* TaNiZn (P-62m, No. 189): r2SCAN meta-GGA K$_0$ 196 GPa
* CaNi$_3$Al$_2$ (P6/mmm, No. 191): r2SCAN+rVV10 K$_0$ 118 GPa
* HfRuCoAl (F-43m, No. 216): MACE-MPA-0 (machine-learned potential) K$_0$ 190 GPa
* Sr$_3$ZrTi$_2$O$_9$ (P-3m1, No. 164): r2SCAN meta-GGA K$_0$ 179 GPa
* LiGeNO (R3m): DFT (PBEsol) K$_0$ 105 GPa
* orthorhombic Rb4ZrTiP4 (I222, #23): HSE06 hybrid DFT K$_0$ 23 GPa
* TiMo$_2$W$_3$PtAl (P1, No. 1): r2SCAN meta-GGA K$_0$ 253 GPa
* SrPbCdO4 (Pmc21): r2SCAN meta-GGA K$_0$ 121 GPa
* Ta4Pt (C2/m): DFT (PBEsol) K$_0$ 227 GPa
* alpha-molybdenum monoboride: r2SCAN meta-GGA K$_0$ 326 GPa [observed: bulk modulus 311 GPa (powder, angle-dispersive X-ray diffraction in a diamond anvil cell)]
* Sc$_6$As$_5$Te (C2/m, No. 12): r2SCAN meta-GGA K$_0$ 88 GPa
* LaNiGa$_2$Al$_4$ (P4/mmm, No. 123): r2SCAN meta-GGA K$_0$ 97 GPa
* Zr3Rh2PdAl3 (P-62m): PET-OMat-S (machine-learned potential) K$_0$ 135 GPa
* FeSbTe (P2$_1$/c, No. 14): r2SCAN meta-GGA K$_0$ 72 GPa
* Co$_4$RhVS$_8$ (R3m, No. 160): PET-OMat-S (machine-learned potential) K$_0$ 100 GPa
* CoAuO2 (P63/mmc): r2SCAN+U K$_0$ 213 GPa